Sr4SCl6 in P4_2/nmc; r²SCAN+rVV10; mean Bader charge (Sr): 1.62 e; mean Bader charge (S): -1.49 e; mean Bader charge (Cl): -0.83 e
Cu3GaAl2Se6 in C2; r²SCAN + spin-orbit coupling (remark: The undoped crystal's own electrons and holes change the coefficient by 10 μV/K or more up to 10¹⁸ per cm³ at 900 K, and the second set's often at heavier doping and lower temperature too. Those values hang on the gap, and on giving electrons and holes the same relaxation time. r2SCAN usually makes a gap too narrow. HSE06 gives these bands a gap of 1.87 eV); undoped conductivity over relaxation time (600 K): 9.2e-05 ×10¹⁸ per Ω m s; undoped conductivity over relaxation time (900 K): 0.0068 ×10¹⁸ per Ω m s
calcium metaniobate (CaNb2O6) in Pbam, conduction electrons; r²SCAN + spin-orbit coupling; highest power factor over relaxation time (300 K): 5.3 ×10¹⁰ W/(m K² s); highest power factor over relaxation time (600 K): 14 ×10¹⁰ W/(m K² s); highest power factor over relaxation time (900 K): 23 ×10¹⁰ W/(m K² s)
AlNb3(PO4)6 in R3, hole transport; HSE06 + spin-orbit coupling (remark: The holes are so heavy that they may hop rather than move in bands, which the calculation assumes); highest power factor over relaxation time (300 K): 6.1 ×10¹⁰ W/(m K² s); highest power factor over relaxation time (600 K): 7.0 ×10¹⁰ W/(m K² s); highest power factor over relaxation time (900 K): 6.5 ×10¹⁰ W/(m K² s)
V4SiAs2 in I4/mcm; DFT-r2SCAN; field gradient Vzz (As): 4.98 ×10²¹ V/m²; field gradient's asymmetry (As): 0.55; quadrupole coupling size (As): 37.5 MHz; highest NQR line (As): 19.7 MHz
Rh2O3(II)-type alumina, hole transport; HSE06 + spin-orbit coupling; highest power factor over relaxation time (300 K): 8.9 ×10¹⁰ W/(m K² s); highest power factor over relaxation time (600 K): 25 ×10¹⁰ W/(m K² s); highest power factor over relaxation time (900 K): 33 ×10¹⁰ W/(m K² s)
BeCdSi2As4 in I-4, conduction electrons; r²SCAN + spin-orbit coupling; highest power factor over relaxation time (with a coefficient of at least 100 microvolt per K, 300 K): 16 ×10¹⁰ W/(m K² s)
In3Al4P7 in R3m, +2.4% uniaxial strain along [1-100]; DFT-PBEsol; static permittivity: 12
Zn3CdSSeTe2 in Cm; DFT-r2SCAN; volume: 26 Å³/atom
C4H9NS3 in P2_12_12_1; rVV10; calculated band gap: 1.5 eV
Zn3FeO4 in Amm2; r²SCAN+U; elastic constant (C11): 208 GPa; elastic constant (C12): 81.3 GPa; elastic constant (C13): 132 GPa; elastic constant (C22): 208 GPa; elastic constant (C23): 133 GPa; elastic constant (C33): 187 GPa
Cd4SeF6 in R-3m; DFT-r2SCAN; volume: 15 Å³/atom
La5In2Ge2 in Cmce; DFT-r2SCAN; electrons per atom (filled shells, La 5d): 2.1; band centre from the Fermi level (filled shells, La 5d): -1.53 eV; electrons per atom (filled shells, La 4f): 0.1; band centre from the Fermi level (filled shells, La 4f): -1.02 eV; electrons per atom (filled shells, In 5s): 1.3; band centre from the Fermi level (filled shells, In 5s): -5.16 eV
YIrSn (001) in Pnma, d_slab = 8.0 Å; HSE12s (remark: doubtful: it includes the strain energy of another functional's geometry); surface energy: 1.5 J/m2
gadolinium titanate pyrochlore; DFT-r2SCAN; electrons per atom (filled shells, O 2p): 4.9; band centre from the valence band top (filled shells, O 2p): -2.28 eV
amorphous Sb24Ge23In15Te38; r²SCAN+rVV10 (remark: a learned potential made the glass); harmonic heat capacity (100 K): 0.180 J/(g K); harmonic heat capacity (150 K): 0.201 J/(g K); harmonic heat capacity (200 K): 0.210 J/(g K); harmonic heat capacity (250 K): 0.215 J/(g K); harmonic heat capacity (300 K): 0.217 J/(g K); harmonic heat capacity (400 K): 0.220 J/(g K)
Ti2MnIr2NiAl2 in P-4m2; DFT (LDA); calculated band gap: 0.0 eV
In6Al3GaP10 in Pm, under biaxial strain of -4.5% in the (100) plane; DFT-HSE06; calculated band gap: 1.5 eV
calcium stannate (CaSnO3) in Imma; DFT-r2SCAN; bulk modulus: 168 GPa; vs experimental value: CaSnO3 (Pnma): bulk modulus 166 GPa (powder, ultrasonic interferometry)
Ca2Ag2F7 in C2/m; DFT-r2SCAN; electrons per atom (filled shells, Ag 4d): 9.6; band centre from the valence band top (filled shells, Ag 4d): -1.73 eV; electrons per atom (filled shells, F 2p): 5.8; band centre from the valence band top (filled shells, F 2p): -3.33 eV
Ruddlesden-Popper Sr2TiO4 in I4/mmm; DFT-r2SCAN; density: 5.010 g/cm³; mean distance to the nearest neighbour: 2.109 Å; lattice constant a: 3.889 Å; lattice constant c: 12.59 Å; mean distance from Ti to its 6 nearest neighbours: 1.959 Å; vs experimental value: density 4.7 g/cm³, a = 3.884, c = 12.6 Å (K2MgF4 type)
C15H10F2O in P-1; r²SCAN+rVV10; elastic constant (C24): 0.7 GPa; elastic constant (C25): -2.0 GPa; elastic constant (C26): -1.1 GPa; elastic constant (C34): -3.6 GPa; elastic constant (C35): 6.1 GPa; elastic constant (C36): -0.2 GPa
Sr4PSbICl in P2/m; DFT-HSE06; calculated band gap: 1.8 eV
Mg30CdZnO32 in P4/mmm, at 300 K; DFT-r2SCAN; lattice thermal conductivity: 21 W/(m K); isotopically pure lattice thermal conductivity: 22 W/(m K); lattice thermal conductivity in 100 nm grains: 9.5 W/(m K); lattice thermal diffusivity: 6.5 mm²/s; isochoric heat capacity: 3.28 MJ/(m³ K); heat capacity weighted anharmonic linewidth percent of frequency: 0.95